r²SCAN+rVV10 predicts that orthorhombic MgCd2Se3 in Imm2, #44 has an average volume per atom of 27.6 Å³ per atom.
r²SCAN+D4 gives orthorhombic NaH2N in Pmmn, #59 an average volume per atom of 9.3 Å³ per atom. As measured, NaH2N (Fddd) has a volume of 11.79 Å³/atom (diffraction).
r²SCAN+rVV10 gives monoclinic CuIn2Te4 in C2/m, #12 an average volume per atom of 29.6 Å³ per atom.
r²SCAN+rVV10 predicts that orthorhombic LaO(NO3) in Pcca, #54 has an average volume per atom of 12.7 Å³ per atom.
r2SCAN predicts that tetragonal TiPd3Pt4 in I4/mmm, #139 has an average volume per atom of 15.0 Å³ per atom.
PET-OMat-S (machine-learned potential) gives β-InCl an average volume per atom of 31.2 Å³ per atom. When InCl (P213) is measured, the volume is 29.56 Å³/atom (diffraction).
LAK predicts that tetragonal CaRu2BPb2 in P4/mmm, #123 has an average volume per atom of 20.7 Å³ per atom.
r2SCAN predicts that rhombohedral Ta7Co6 in R-3m, #166 has an average volume per atom of 14.2 Å³ per atom.